Computed values

r²SCAN with HSE06 band edges gives a Ti vacancy in antiferrodistortive SrTiO3 (remark: further charges may be stable; By its imaginary polar vibration the perfect crystal would distort at 0 K, and these numbers are for the undistorted form) a zero-phonon line energy E_ZPL for capture of an electron by the defect with charge +1 of 2.25 eV, a relaxation energy E_rel (electron capture, initial charge +1) of 1.11 eV, a mean phonon energy Eph for capture of an electron by the +1 charge state of 94 meV, a lower bound to the Huang-Rhys S factor for electron capture at a centre in charge state +1 of 11.8, a classical activation energy for non-radiative electron capture by a centre of charge +1 of 0.29 eV and a luminescence peak if a centre of charge +1 captures an electron radiatively of 1.14 eV.
DFT (r2SCAN) gives ZrCoRhAl [F-43m] a Zr 4d projected DOS at the Fermi level (states/eV per Zr atom) of 0.33, a Co 3d projected DOS at the Fermi level (states/eV per Co atom) of 0.24, a Rh 4d projected DOS at the Fermi level (states/eV per Rh atom) of 0.29 and an Al 3p projected DOS at the Fermi level (states/eV per Al atom) of 0.24.
r²SCAN+rVV10 predicts that C22H36CuN6O12 [P-1] has a magnetization of 0.018 T.
DD-r²SCANH with spin-orbit coupling gives Ag2HgGeS4 [Pc] a calculated energy band gap of 1.67 eV.
QSGW gives Cs2HgSe2 [Pbam] (after r2SCAN+rVV10 structural relaxation) a calculated energy band gap of 4.40 eV. Experiment gives it an optical gap of 3.0 eV (at an unstated temperature, by diffuse reflectance, on a powder).
r²SCAN+rVV10 gives Cs2NbBr6 [Fm-3m] a Nv at 300 K of 5.8e+20 per cm³, a VB1–VB2 splitting in the spin channel of the VBM of 1.64 eV and an E_VBM − E_VBM(opposite spin) of 1.69 eV.
r²SCAN+U predicts that MnCrGeF6 [Cc] has a ΔHf of -2.56 eV per atom.
DFT (r2SCAN) gives a self-trapped electron in Ca2ZrTiSi2O10 [P-1] an EST of 0.89 eV, a trap level below the conduction band edge of 1.89 eV and a lattice deformation energy of 1.00 eV.
r²SCAN+rVV10 gives Sr2SiSe4 [Ama2] an average on-site force constant of Sr of 68 N/m, an average on-site force constant of Si of 248 N/m and an average on-site force constant of Se of 113 N/m.
DFT (r2SCAN) predicts that V3MnRh6 [P21/m] has a magnetic moment of 0.00 μB per atom.
r²SCAN+rVV10 gives Pm2GeI2 [P-3m1] an electron density-of-states effective mass of 1.0 m0, a CB effective density of states at 300 K of 2.6e+19 per cm³, an E_CB2 − E_CB1 of 2.49 eV, a mh* of 1.0 m0, a DOS effective mass m*_DOS (holes) of 2.0 m0 and a Nv at 300 K of 6.9e+19 per cm³.
DFT (r2SCAN) predicts that InAl4N2As3 [R3m] has a Debye temperature from elastic constants of 350.1 K.
DFT (r2SCAN) gives MgMnPt4Ga2 [C2/m] a (ρλ)_max (worst transport axis) of 24.8 ×10⁻¹⁶ Ω m² and a transport spin polarisation of 9 %.
DFT (r2SCAN) predicts that Sr2Pt3InSn4 [P-4m2] has an interband imaginary permittivity ε″ at 0.5 eV of 66, an interband imaginary permittivity ε″ at 0.75 eV of 32, an interband imaginary permittivity ε″ at 1 eV of 22, an interband imaginary permittivity ε″ at 1.25 eV of 19, an interband imaginary permittivity ε″ at 1.5 eV of 16 and an interband imaginary permittivity ε″ at 2 eV of 16.
DFT (r2SCAN) predicts that SrTe2 [I4/mcm] has a shear modulus μ of 21 GPa and a Young's modulus of 52 GPa.
r²SCAN+rVV10 gives amorphous 45.3SnO2-44.2ZnO-10.5In2O3 (mol%) (remark: a learned potential made the glass) a density (d) of 6.447 g/cm^3, a Young's modulus of 117.300 GPa, an average cation CN of 5.325, an average distance between bonded atoms of 2.071 Å and an E_form of -1.709 eV per atom.
hybrid DFT (HSE06) predicts that PbHg2ZnTe4 [P-4m2] has a calculated energy band gap of 0.79 eV.
DFT (r2SCAN) predicts that Ca2Si5N8 [Cc] (remark: signs depend on the cell's orientation) has a NLO coefficient d32 of 0.99 pm/V, a NLO coefficient d33 of -0.62 pm/V, a NLO coefficient d12 of -0.52 pm/V, a NLO coefficient d11 of 0.32 pm/V, a NLO coefficient d13 of 0.24 pm/V and a NLO coefficient d31 of -0.11 pm/V.
DFT (PBEsol) gives La4Cu4S7O [R3m] (remark: doubtful) a directionally averaged hole effective mass (harmonic mean) of 1.972 m0.
DFT (PBEsol) predicts that the CsRhSe2 (11-20) surface [P-3m1] (5.8 Å slab) has a surface energy per unit area of 0.55 J m⁻².
r²SCAN+rVV10 with HSE06 band edges predicts that the CuAu(101)/wurtzite-type ZnO(11−20) interface has an n-type barrier height of 0.48 eV.
DFT (r2SCAN) predicts that GeSi [C2/m] has a shear modulus μ of 55.5 GPa, a Young's modulus of 135 GPa, a Poisson's ratio σ of 0.22, a theoretical density of 3.82 g/cm^3, a bulk modulus under hydrostatic loading of 79.9 GPa and a universal anisotropy of 0.19.
hybrid DFT (HSE06) predicts that a random solid solution of Y0.5Pr0.5VO3 [Pnma] (remark: 4f levels left out) has a calculated energy band gap of 2.41 eV.
r²SCAN+U and HSE06 gives BaMo2O3(PO4)(P2O7) [Cc] (remark: signs depend on the cell's orientation) a piezoelectric modulus d11 of 2.5 pC/N, a piezoelectric modulus d12 of -0.1 pC/N, a piezoelectric modulus d13 of -0.9 pC/N, a piezoelectric modulus d15 of 1.8 pC/N, a piezoelectric modulus d24 of -1.1 pC/N and a piezoelectric modulus d26 of 3.0 pC/N.